Simulation summary

HSE06 gives BiLu2SbO6 (R3, No. 146) ((0001) biaxial strain, ε = -1%) a calculated E_g^dir of 4.089 eV.

r2SCAN+rVV10 gives hexagonal manganese arsenide (10-10) covered by tetragonal Nb4O5 (100) an ideal work of separation of 2.45 J m⁻², a minimum interfacial distance of 2.16 angstrom and a contact potential difference V_CPD of -0.88 eV.

r2SCAN, from the optical spectrum predicts that NiAs-type TiSb has an intraband plasma frequency of 2.17 eV.

LDA gives MgAuGa (F-43m) a lowest zone-center optical phonon frequency (negative if imaginary) of 139.2 cm^-1.

r2SCAN+rVV10 gives Bi4SnIn2Ba2 (C2/m, No. 12) (remark: metallic, and in good metals electrons carry most of the heat) a ratio of bulk modulus to shear modulus of 2.21, a speed of longitudinal sound waves of 2.51 km s⁻¹, a sound velocity v_T (shear mode) of 1.34 km s⁻¹, an average acoustic velocity of 1.49 km s⁻¹, a T_Debye of 137 K and a glass limit of κ_lat of 0.27 W/(m·K).

SevenNet-l3i5 (machine-learned potential) predicts that a CrW3V4(110) slab (P4/mmm, No. 123) (thickness t = 4.3 Å) has a surface formation energy of 3.07 J m⁻².

r²SCAN gives HfHgBr6 (R-3, No. 148) (constrained to the HgHfCl6 lattice) a lowest zone-center optical phonon frequency (negative if imaginary) of 26.99 cm^-1, a ⟨ε_∞⟩ of 5.733 and a static refractive index n(0) averaged over directions of 2.394.

r²SCAN gives alpha-PtNa2O3 (C2/c, No. 15) a F_vib(50 K) of 63 meV per atom, a F_vib(100 K) of 62 meV per atom, a F_vib(200 K) of 53 meV per atom, a F_vib(298 K) of 37 meV per atom, a F_vib(600 K) of -48 meV per atom and a F_vib(1000 K) of -218 meV per atom.

r2SCAN+rVV10 gives tetragonal HgCdTe2 (001) [zincblende (100)] covered by cubic SrMg (100) a minimum interfacial distance of 3.03 angstrom and an interfacial dipole shift of -1.41 eV.

r²SCAN gives InZnAsTe (Pca2_1, No. 29) a magnetic moment of 0.00 μ_B/atom.

HSE06 predicts that Cu2O5As (Pnnm, No. 58) has a largest magnitude of the magnetisation integrated over one Cu-centred atomic sphere of 0.57 μB.

M05 predicts that Cd2PbRb2Se4 (C2/m, No. 12) (under an applied pressure of 4 GPa) has a threshold energy for strong absorption (10 per micrometer) of 4.016 eV, a R at 589 nm of 18.07 %, a n(589 nm) of 2.479, an absorption index k at 589 nm of 0.000, a n(193 nm) of 2.289 and an absorption index k at 193 nm of 1.893.

r2SCAN+U gives Ti19O30 (P1, No. 1) an electron band mass of 36.00 mₑ.

r²SCAN predicts that SnNi5Y12 (Immm, No. 71) has a shortest Ni–Ni bond length of 2.45 angstrom, a shortest Y–Ni bond length of 2.66 angstrom and a shortest Y–Sn bond length of 3.36 angstrom.

r2SCAN with HSE06 band edges predicts that substitutional bromine on the selenium site in Sc2Se3 (C2/m, No. 12) (4i site at (0.26, 0, 0.75), under the growth conditions most favorable for the defect) has a formation energy ΔE_f with the Fermi level at the center of the bandgap of -0.34 eV.

r²SCAN gives GaMgLa (Pnma, No. 62) a g(E_F) of 0.24 per eV per atom.

r2SCAN+rVV10 gives PaPbNS2 (P4/nmm, No. 129) an E_hull of 70 meV per atom, a cohesive energy E_c of 5.68 eV atom⁻¹, a mass per unit volume of 8.65 g/cc and a ΔH_f (incl. SOC) of -1.471 eV atom⁻¹.

PBEsol gives ScYN2 (P3m1, No. 156) a lowest zone-center optical phonon frequency (negative if imaginary) of 87.28 cm^-1.

evGW0@PBEsol predicts that BaAl2Hf2O8 (P-3) has a calculated E_g^dir of 6.585 eV.

r²SCAN predicts that AlInCa2S5 (Cmc2_1, No. 36) has an average partial charge on calcium by Bader partitioning of 1.56 e, an average partial charge on indium by Bader partitioning of 1.43 e, an average partial charge on aluminum by Bader partitioning of 2.35 e and an average partial charge on sulfur by Bader partitioning of -1.38 e.

r²SCAN predicts that Pd3Cr (I4/mmm, No. 139) has a largest spin magnetic moment in an atom-centered sphere of 3.35 μB.

r2SCAN+rVV10 gives Pm-3m LaMg(100) on P4/nmm ZrSiSe(001) an ideal work of separation of 1.60 J m⁻², a minimum interfacial distance of 2.93 angstrom and a contact potential difference V_CPD of -2.39 eV.

In the lab, P3N5 (Imm2) shows a density of 3.65 g/cm³ (γ) and a bulk modulus of 116 GPa (powder, synchrotron XRD in a diamond anvil cell to 32.6 GPa). r²SCAN gives gamma-P3N5 (Imm2) a G-modulus of 129 GPa, a Young's modulus of 299 GPa, a Poisson coefficient of 0.16, a mass per unit volume of 3.61 g/cc, a bulk modulus of 122 GPa and a universal elastic anisotropy index of 2.1.

r²SCAN predicts that MnAs2 (C2/m) has a (ρλ)_max (worst transport axis) of 64.5 ×10⁻¹⁶ Ω m².

PET-OMat-S (machine-learned potential) predicts that Ni5V (C2/m, No. 12) has a lowest zone-center optical phonon frequency (negative if imaginary) of 172.2 cm^-1.

r²SCAN gives ZnCo3Ti2 (P4/mmm, No. 123) an average partial charge on titanium by Bader partitioning of 1.36 e, an average partial charge on cobalt by Bader partitioning of -0.91 e and an average partial charge on zinc by Bader partitioning of 0.01 e.

PBEsol gives Mn5Ga (Cmmm) (+1% biaxial strain in the (001) plane) a V/N of 11.2 Å3/atom.

r²SCAN gives InTiHf6 (P4/mmm, No. 123) a g(E_F) of 1.19 per eV per atom.

rVV10 gives MoWTi2S2Se6 (Pmm2, No. 25) ((010) biaxial strain, ε = +2%) (remark: without LO-TO splitting) a top zone-centre optical mode of 358 cm^-1.

r2SCAN+rVV10 predicts that Sn6BaTe8 (P-3, No. 147) has an electric field gradient (EFG) V_zz at barium nuclei of 13.2 ×10²¹ V/m², a Ba quadrupolar asymmetry parameter η_Q of 0.00, a Ba NQCC (absolute value) of 75.2 MHz, a highest pure quadrupole resonance frequency of barium of 37.6 MHz, an electric field gradient (EFG) V_zz at tin nuclei of -2.31 ×10²¹ V/m² and a Sn quadrupolar asymmetry parameter η_Q of 0.46.

r2SCAN and HSE06 gives O3-type CrNaS2 a static ε_r of 10.4.

r²SCAN gives PtPd6Fe2 (P2_1/c, No. 14) a plasma energy ħω_p of 3.61 eV, a √⟨v_F²⟩ of 3.60 ×10⁵ m/s, a λ × ρ_0 of 18.0 ×10⁻¹⁶ Ω m², a min. plasma freq. of 3.16 eV, a max. plasma freq. of 4.22 eV and a ρλ product along the best axis of 14.0 ×10⁻¹⁶ Ω m².